Calculated properties

[PET-MAD, harmonic, at constant volume, on a structure that the potential relaxed and DFT didn't] O6SiSnZr in C2/m: lattice specific heat Cv at 298 K (harmonic phonons, ML potential) = 155.7 J/(mol K)
[PBEsol+DMFT] CoPt2W in Cmcm, at 2 GPa: electronic specific heat coefficient = 15.952 mJ/(mol K²)
[PBEsol+DMFT] NbS2 in P6_3mc: electronic specific heat coefficient = 5.187 mJ/(mol K²); vs experiment: NbS2 (phase not stated): Sommerfeld coefficient = 10.71 mJ/(mol K²)
[r²SCAN] NbPd12Sn3 in P4/mmm: convex hull distance ΔE_hull = 1 meV per atom, energy of cohesion = 4.57 eV/atom, density of states at the Fermi level = 0.19 per eV per atom, band value of the electronic specific heat coefficient = 7.0 mJ/(mol K²), density ρ = 11.32 g/cm^3, formation energy with SOC = -0.481 eV/atom
[PBEsol+DMFT] Mn3Si2 in R-3m: electronic specific heat coefficient = 49.770 mJ/(mol K²)
[r²SCAN] 4H-Ge: volume V at T = 300 K = 22.98 Å³/atom, mass density at 300 K = 5.25 g/cm^3, bulk modulus K0 in the static approximation = 71 GPa, volumetric elastic modulus at 0 K = 70 GPa, volumetric elastic modulus at 300 K = 69 GPa, constant-pressure heat capacity at 300 K = 23.2 J/(mol K); vs experiment: Ge (Fd-3m): volume = 22.63 Å³/atom (298 K, diffraction); Ge (cubic, Fd-3m): density = 5.33 g/cm³ (298 K); Ge (diamond cubic, Fd-3m): heat capacity = 22.2 J/(mol K) (293 K); Ge (diamond, Fd-3m): bulk modulus = 75 GPa (300 K)
[r2SCAN+rVV10] Bi3Sn in Pmmn: convex hull distance ΔE_hull = 61 meV per atom, energy of cohesion = 2.72 eV/atom, density of states at the Fermi level = 0.42 per eV per atom, band value of the electronic specific heat coefficient = 3.96 mJ/(mol K²), density ρ = 9.26 g/cm^3, formation energy with SOC = 0.078 eV/atom
[PBEsol+DMFT] Co in Pm-3n: electronic specific heat coefficient = 22.13 mJ/(mol K²); vs experiment: Co (P63/mmc): Sommerfeld coefficient = 4.73 mJ/(mol K²) (low-temperature specific heat)
[r²SCAN] NTi2Zn in Cmcm: convex hull distance ΔE_hull = 0.0 meV per atom, energy of cohesion = 5.08 eV/atom, density of states at the Fermi level = 0.52 per eV per atom, band value of the electronic specific heat coefficient = 4.92 mJ/(mol K²), density ρ = 5.78 g/cm^3
[r²SCAN] C2Mn2Zr in P-3m1: convex hull distance ΔE_hull = 80 meV per atom, energy of cohesion = 5.84 eV/atom, density of states at the Fermi level = 0.37 per eV per atom, band value of the electronic specific heat coefficient = 4.40 mJ/(mol K²), density ρ = 6.87 g/cm^3
[r2SCAN+U] Hg2Mn3O8 in C2/m: S_vib(50 K) = 25 J/(mol K), S_vib(100 K) = 70 J/(mol K), S_vib(200 K) = 165 J/(mol K), S_vib(298 K) = 252 J/(mol K), S_vib(600 K) = 445 J/(mol K), S_vib(1000 K) = 602 J/(mol K)
[r²SCAN] Al2Ba3Ge2 in Immm: S_vib(50 K) = 47.6 J/(mol K), S_vib(100 K) = 121.8 J/(mol K), S_vib(200 K) = 223.3 J/(mol K), S_vib(298 K) = 288.4 J/(mol K), S_vib(600 K) = 408.1 J/(mol K), S_vib(1000 K) = 496.3 J/(mol K)
[r²SCAN] Ni3Sn in Pmmn: convex hull distance ΔE_hull = 14 meV per atom, energy of cohesion = 4.43 eV/atom, density of states at the Fermi level = 0.57 per eV per atom, band value of the electronic specific heat coefficient = 5.36 mJ/(mol K²), density ρ = 9.76 g/cm^3, formation energy with SOC = -0.119 eV/atom; vs experiment: Ni3Sn (P63/mmc): Sommerfeld coefficient = 9 mJ/(mol K²) (from the heat capacity, on a polycrystal), formation enthalpy = -97.3 kJ/mol (298 K)
[r²SCAN] As4La2MnNi3 in P-4m2: convex hull distance ΔE_hull = 36 meV per atom, energy of cohesion = 4.57 eV/atom, density of states at the Fermi level = 0.38 per eV per atom, band value of the electronic specific heat coefficient = 9.0 mJ/(mol K²), density ρ = 7.59 g/cm^3
[r²SCAN] CPbTi2 in P6_3/mmc: Cv(50 K) = 18.8 J/(mol K), Cv(100 K) = 42.8 J/(mol K), Cv(200 K) = 70.0 J/(mol K), Cv(298 K) = 82.8 J/(mol K), Cv(600 K) = 94.8 J/(mol K), Cv(1000 K) = 98.0 J/(mol K)
[PBEsol+DMFT] LaCuO3 in R-3c: electronic specific heat coefficient = 3.665 mJ/(mol K²)
[PBEsol+DMFT] NbO6Sr2Ti in I4/m, +1% uniaxial strain along [110]: electronic specific heat coefficient = 7.87 mJ/(mol K²)
[PBEsol+DMFT] MoNb2Si in P4_2/mmc: electronic specific heat coefficient = 5.356 mJ/(mol K²)
[PBEsol+DMFT] CoCu4Pt in P-3m1, (10-10) face, 4.5 Å film: electronic specific heat coefficient = 72.78 mJ/(mol K²)
[PBEsol+DMFT] P4Ta2VW in P-6m2: electronic specific heat coefficient = 7.416 mJ/(mol K²)
[r²SCAN] Ga5O12Sm3 garnet: Cv(50 K) = 52 J/(mol K), Cv(100 K) = 152 J/(mol K), Cv(200 K) = 304 J/(mol K), Cv(298 K) = 384 J/(mol K), Cv(600 K) = 464 J/(mol K), Cv(1000 K) = 486 J/(mol K)
[r²SCAN] CaGe2Ir3 in P6/mmm: convex hull distance ΔE_hull = 59 meV per atom, energy of cohesion = 5.76 eV/atom, density of states at the Fermi level = 0.40 per eV per atom, band value of the electronic specific heat coefficient = 5.70 mJ/(mol K²), density ρ = 12.25 g/cm^3, formation energy with SOC = -0.535 eV/atom
[r²SCAN] La3InSn6 in Cmmm: convex hull distance ΔE_hull = 8 meV per atom, energy of cohesion = 4.05 eV/atom, density of states at the Fermi level = 0.49 per eV per atom, band value of the electronic specific heat coefficient = 11.6 mJ/(mol K²), density ρ = 7.18 g/cm^3, formation energy with SOC = -0.673 eV/atom
[r²SCAN] As2NiTi6 in P-62m: convex hull distance ΔE_hull = 0.0 meV per atom, energy of cohesion = 5.02 eV/atom, density of states at the Fermi level = 0.80 per eV per atom, band value of the electronic specific heat coefficient = 17.01 mJ/(mol K²), density ρ = 5.89 g/cm^3
[r²SCAN] AgHgF4 in I4/mcm: Cv(50 K) = 40.8 J/(mol K), Cv(100 K) = 82.8 J/(mol K), Cv(200 K) = 121.8 J/(mol K), Cv(298 K) = 135.0 J/(mol K), Cv(600 K) = 145.8 J/(mol K), Cv(1000 K) = 148.2 J/(mol K)
[r²SCAN] Ti2V2W3 in R-3m: convex hull distance ΔE_hull = 22 meV per atom, energy of cohesion = 6.13 eV/atom, density of states at the Fermi level = 0.87 per eV per atom, band value of the electronic specific heat coefficient = 14.35 mJ/(mol K²), density ρ = 11.53 g/cm^3, formation energy with SOC = -0.032 eV/atom
[PBEsol+DMFT] AuNi4Sc in F-43m: electronic specific heat coefficient = 25.170 mJ/(mol K²)
[r2SCAN+rVV10] Bi3InTe4 in Pm: convex hull distance ΔE_hull = 29 meV per atom, energy of cohesion = 2.79 eV/atom, density of states at the Fermi level = 0.15 per eV per atom, band value of the electronic specific heat coefficient = 2.72 mJ/(mol K²), density ρ = 7.67 g/cm^3, formation energy with SOC = -0.218 eV/atom
[r2SCAN+rVV10] 91SiO2–9ZrO2 glass (mol%) (remark: a learned potential made the glass; the cells have voids): S_vib(300 K) = 1.73 k_B per atom, zero point energy EZP = 102 meV per atom
[r²SCAN] Au3CrPd4 in Pmma: convex hull distance ΔE_hull = 27 meV per atom, energy of cohesion = 3.89 eV/atom, density of states at the Fermi level = 0.71 per eV per atom, band value of the electronic specific heat coefficient = 13.36 mJ/(mol K²), density ρ = 13.97 g/cm^3, formation energy with SOC = -0.131 eV/atom
[PBEsol+DMFT] Hf2OTi2 in P4/mmm, on the lattice of Hf2Zr2O: electronic specific heat coefficient = 11.150 mJ/(mol K²)
[r²SCAN] alpha-CuI2O6: S_vib(50 K) = 22.5 J/(mol K), S_vib(100 K) = 67.5 J/(mol K), S_vib(200 K) = 149.4 J/(mol K), S_vib(298 K) = 213.3 J/(mol K), S_vib(600 K) = 349.2 J/(mol K), S_vib(1000 K) = 458.1 J/(mol K); vs experiment: CuI2O6 (phase not stated): standard entropy = 218 J/(mol K) (298 K)